Computed values

With r2SCAN, quasi-harmonic to first order, at constant pressure, with the electrons' part, if any, we obtain for Sc$_{2}$InS$_{4}$ (C2/m) a constant-pressure heat capacity C$_{p}$ at 300 K computed with the r2SCAN functional of 158.9 J/(mol K). With r2SCAN, quasi-harmonic to first order, at constant pressure, with the electrons' part, if any, we obtain for delafossite CuGaO2 (R-3m) a constant-pressure heat capacity C$_{p}$ at 300 K computed with the r2SCAN functional of 77.6 J/(mol K). With r2SCAN, quasi-harmonic to first order, at constant pressure, with the electrons' part, if any, we obtain for LaNiC (P4$_{2}$/mmc) a constant-pressure heat capacity C$_{p}$ at 300 K computed with the r2SCAN functional of 63.6 J/(mol K). With r2SCAN, quasi-harmonic to first order, at constant pressure, with the electrons' part, if any, we obtain for Ba$_{3}$Al$_{10}$TiO$_{20}$ (C2/m) a constant-pressure heat capacity C$_{p}$ at 300 K computed with the r2SCAN functional of 592 J/(mol K). Calculations on NbBO$_{4}$ (I4$_{1}$/amd) with r2SCAN, quasi-harmonic to first order, at constant pressure, with the electrons' part, if any yield a constant-pressure heat capacity C$_{p}$ at 300 K computed with the r2SCAN functional of 90.0 J/(mol K). With r2SCAN, quasi-harmonic to first order, at constant pressure, with the electrons' part, if any, we obtain for rhombohedral Lu$_{6}$MoO$_{12}$ (R$\bar{3}$) a constant-pressure heat capacity C$_{p}$ at 300 K computed with the r2SCAN functional of 382 J/(mol K). In experiments on CaMgSiO4 (Pnma), the heat capacity is 123 J/(mol K) (monticellite, 298.15 K). Calculations on monticellite (calcium magnesium orthosilicate) (CaMgSiO4) (Pnma) with r2SCAN, quasi-harmonic to first order, at constant pressure, with the electrons' part, if any yield a constant-pressure heat capacity C$_{p}$ at 300 K computed with the r2SCAN functional of 123.2 J/(mol K). In experiments on AlB2 (P6/mmm), the heat capacity is 43.64 J/(mol K) (AlB2 type). Calculations on aluminum diboride (AlB2) (P6/mmm) with r2SCAN, quasi-harmonic to first order, at constant pressure, with the electrons' part, if any yield a constant-pressure heat capacity C$_{p}$ at 300 K computed with the r2SCAN functional of 48.9 J/(mol K). When FeSi (P213) is measured, the heat capacity is 48.18 J/(mol K) (single crystal, 297.99 K, adiabatic calorimetry). Calculations on B20 iron monosilicide (FeSi) with r2SCAN, quasi-harmonic to first order, at constant pressure, with the electrons' part, if any yield a constant-pressure heat capacity C$_{p}$ at 300 K computed with the r2SCAN functional of 43.6 J/(mol K). Calculations on Ca2LaSi4 (Immm) with r2SCAN, quasi-harmonic to first order, at constant pressure, with the electrons' part, if any yield a constant-pressure heat capacity C$_{p}$ at 300 K computed with the r2SCAN functional of 164.5 J/(mol K). With r2SCAN, quasi-harmonic to first order, at constant pressure, with the electrons' part, if any, we obtain for RhBO$_{3}$ (P6$_{3}$/m) a constant-pressure heat capacity C$_{p}$ at 300 K computed with the r2SCAN functional of 76.5 J/(mol K). With r2SCAN+rVV10, quasi-harmonic to first order, at constant pressure, with the electrons' part, if any, we obtain for Sb$_{3}$Te$_{2}$ (R$\bar{3}$m) a constant-pressure heat capacity C$_{p}$ at 300 K computed with the r2SCAN functional of 127.0 J/(mol K). With r2SCAN, quasi-harmonic to first order, at constant pressure, with the electrons' part, if any, we obtain for YCu$_{2}$Ge$_{2}$ (I4/mmm) a constant-pressure heat capacity C$_{p}$ at 300 K computed with the r2SCAN functional of 122.0 J/(mol K). Experiment gives CrB2 (P6/mmm) a heat capacity of 52.5 J/(mol K). Calculations on AlB2-type chromium diboride (CrB2) with r2SCAN, quasi-harmonic to first order, at constant pressure, with the electrons' part, if any yield a constant-pressure heat capacity C$_{p}$ at 300 K computed with the r2SCAN functional of 48.0 J/(mol K). With r2SCAN, quasi-harmonic to first order, at constant pressure, with the electrons' part, if any, we obtain for α-terbium metaborate (TbB3O6) a constant-pressure heat capacity C$_{p}$ at 300 K computed with the r2SCAN functional of 143 J/(mol K). With r2SCAN+rVV10, quasi-harmonic to first order, at constant pressure, with the electrons' part, if any, we obtain for RuTeSe (P213) a constant-pressure heat capacity C$_{p}$ at 300 K computed with the r2SCAN functional of 70.5 J/(mol K).